Formula & Space group & Case & Functional & Volume [Å^3/atom] & measured \\
\hline
baddeleyite titanium(IV) oxide & - & - & GGA-PBE & 10.0 & volume 8.68 Å³/atom (diffraction) \\
HfSiC₂ & P3m1 & +1% uniaxial deformation along [11̄00] & GGA-PBE & 13.3 & - \\
TcPdAl₂ & Fm3̄m & - & GGA-PBE & 14.1 & - \\
Sr₃TiIrO₇ & I4mm & - & r²SCAN & 13.1 & - \\
delafossite copper indium oxide & R3̄m & - & HSE & 13.7 & volume 13.60 Å³/atom (diffraction) \\
delta-TiCu & P4/mmm & - & r²SCAN & 14.0 & volume 14.08 Å³/atom (diffraction) \\
CsKCl2 & P4/mmm & - & GGA-PBEsol & 36.7 & - \\
scandium oxide fluoride (ScOF) & R3̄m & - & r²SCAN+D4 & 10.7 & ScOF (P21/c): volume 11.46 Å³/atom (diffraction) \\
BaNiHfSe3 & Cmcm & - & r²SCAN+rVV10 & 22.6 & - \\
In₂NP & R3m & - & GGA-PBEsol & 20.1 & - \\
PdPtP₄ & P2/m & - & r²SCAN+rVV10 & 16.0 & - \\
Pb₂CrS₂Br₂ & I4/mmm & - & r²SCAN+rVV10 & 25.4 & - \\